HfTiO4 (P2/c), electrons | r²SCAN with spin–orbit coupling | Seebeck coefficient at 300 K (doping 1e+18 per cm³): -710 μV/K | Seebeck coefficient at 300 K (doping 1e+19 per cm³): -512 μV/K | Seebeck coefficient at 300 K (doping 1e+20 per cm³): -316 μV/K | Seebeck coefficient at 300 K (doping 1e+21 per cm³): -143 μV/K
C14H14B2CuN2O8S4 (P-1) | HSE | sizes of the largest moments within atomic spheres (Cu): 0.49 μB
C13H8CuN7S (P21/m) | HSE | calculated band gap: 1.4 eV
MgI2 (P3m1), tellurium on the iodine site (Te_I) (site 3 of 6), 1 in 24 | r²SCAN+D3(BJ) | substitution energy: 2.5 eV
A15 Nb3Au, -3.6% biaxial strain in the (001) plane | GGA-PBEsol | volume: 17 Å³/atom; vs measured: unstrained Nb3Au (Pm-3n): volume = 17.73 Å³/atom (diffraction)
ZrNi2Si2 (I4/mmm) | LAK (remark: doubtful: it includes the strain energy of another functional's geometry) | formation energy: -0.7 eV/atom
WMo3B4 (Amm2) | r²SCAN | unscreened plasma energy of free electrons: 6.51 eV | least unscreened plasma energy over polarisations: 6.00 eV | plasmonic quality −ε1/ε2 at 633 nm: 0.48 | sunlight absorbed by an opaque piece: 34 % | daylight through a 10 nm film: 23 % | width of hyperbolic range: 0.00 eV
HfNb2C2 (R-3m) | r²SCAN | shear modulus: 141 GPa | Young's modulus: 353 GPa